Calculated properties

| crystal | symmetry | system | measured | functional | remark | result |
|---|---|---|---|---|---|---|
| orthorhombic copper sulfide (CuS2) | Pnnm | - | - | optB88-vdW | - | DOS within ~0.2 eV of EF 0.414 states/eV per atom |
| orthorhombic CaCl2 | Pnnm | -2% biaxial strain in the (100) plane | unstrained CaCl2 (deformed rutile, Pnnm): static permittivity 10.5 | DFT-PBEsol | - | static k value 7.4 |
| trigonal F12Lu3Sb | P3m1 | - | - | DFT-r2SCAN | - | ρ 6.41 g/cm³; E_compound − E_competing phases 94 meV/atom; cohesion energy 5.45 eV per atom |
| aluminum nitride (AlN) | - | under biaxial strain of -2% in the (0001) plane | - | DFT (LDA) | - | hole effective mass (harmonic mean over directions) 0.899 m0; energy difference ΔE with respect to the unstrained lattice 12.52 meV/atom; average in-plane normal stress (+ tensile, − compressive) -10.19 GPa |
| c-BN | - | ε_[110] = +2.4%, uniaxial | unstrained BN (F-43m): volume 5.91 Å³/atom (diffraction) | DFT-PBEsol | - | cell volume per atom 6.0 Å3/atom |
| monoclinic manganese iron oxide (MnFeO3) | C2 | - | MnFeO3 (bixbyite, Ia-3): density 5.032 g/cm³ (X-ray) | r2SCAN+U | - | ρ 5.19 g/cm³ |
| orthorhombic potassium palladium oxide (KPdO) | Cmme | - | - | vdW-DF3-opt2 | - | ρ 5.14 g/cm³; E_compound − E_competing phases 228 meV/atom; Fermi-level density of states 0.65 per eV per atom |
| tetragonal lanthanum cobalt arsenide (LaCo2As2) | I4/mmm | - | - | DFT-r2SCAN | - | ρ 7.82 g/cm³; E_compound − E_competing phases 59 meV/atom; cohesion energy 4.58 eV per atom; Fermi-level density of states 0.52 per eV per atom |
| cubic cesium potassium phosphide (CsK2P) | Fm-3m | compare: mixture | - | BEEF-vdW against the same mixture | - | E(compound) − E(competing-phase mixture) in BEEF-vdW 45 meV/atom |
| cubic titanium boride (TiB12) | Fm-3m | - | - | DFT-PBE | - | cell volume per atom 7.6 Å3/atom |
| tetragonal intermetallic RuCo5Al6 | P4/mmm | Ir incorporated on the Co sublattice (site 1 of 3), 1/10 substitution | - | DFT-PBE | - | cell parameter a 4.100 Å; unit-cell edge length c 8.679 Å; mean dopant-site bond length (CN = 8) 2.548 Å; atomic volume change ΔΩ/Ω0 1.664 % |
| monoclinic rubidium lithium silver oxide (Rb4LiAgO4) | C2/m | - | - | DFT-HSE06 | - | magnetic moment per atom 0.00 μ_B/atom |
| trigonal H3NTi2 | P-3m1 | - | - | DFT-r2SCAN | - | ρ 4.58 g/cm³; cohesion energy 4.28 eV per atom; Fermi-level density of states 0.376 per eV per atom |
| D023 Al3Hf | - | - | - | DFT-PBEsol | - | isochoric thermal pressure coefficient γV at 300 K calculated with PBEsol 3.51 MPa/K |
| hexagonal scandium zirconium tin boride (Sc2Zr3Sn3B) | P63/mcm | - | - | a learned potential, at 300 K with vibrations, on a structure that the potential relaxed and DFT didn't | - | volume at 300 K from a machine-learned potential including vibrational effects 20.16 Å3/atom |
| Ag5Bi3S7 | R3m | - | - | DFT-PBE | - | ρ 6.93 g/cm³; E_compound − E_competing phases 50 meV/atom; cohesion energy 2.94 eV per atom; Fermi-level density of states 0.07 per eV per atom |
| cubic intermetallic La3Pt3Bi4 | I-43d | - | - | DFT-r2SCAN | - | modulus of rigidity 23 GPa; Young's modulus E 63 GPa |
| SiGe | P-3m1 | - | - | PW91 | doubtful: the gap is so narrow that the bands may be crossed or inverted | calculated min. direct gap 0.112 eV |
| trigonal mercury zinc sulfide (HgZn2S3) | P3m1 | - | - | DFT-PBEsol | doubtful | static k value 12.8 |
| TaNb2 | I4/mmm | - | - | MACE-MPA-0 (machine-learned potential) | without LO-TO splitting | highest optical phonon frequency at Γ 180 cm-1 |
| tetragonal intermetallic ScMg4 | I4/m | - | - | DFT-PBEsol | without LO-TO splitting | highest optical phonon frequency at Γ 260 cm-1 |
| zinc-blende SZn | F-43m | +3% strain along the [001] axis, no transverse cell relaxation | unstrained SZn (β, zincblende, F-43m): band gap 3.84 eV | GW (G0W0@PBE) | - | calculated Eg 3.18 eV |
| L10 CuNi | P4/mmm | - | - | DFT-r2SCAN | - | avg. Fermi velocity vF 3.114 10⁵ m/s; direction-averaged Drude plasma frequency 6.069 eV; ħω_p,ab 6.333 eV; ωp ∥ c 5.503 eV; direction-averaged resistivity scaling figure of merit (ρ0λ) 6.522 10⁻¹⁶ Ω m²; ρ0λ within the basal plane 5.772 10⁻¹⁶ Ω m² |
| trigonal cadmium lead phosphide (Cd2PbP2) | P-3m1 | - | - | DFT-r2SCAN | - | ρ 6.94 g/cm³; E_compound − E_competing phases 21 meV/atom; cohesion energy 2.46 eV per atom |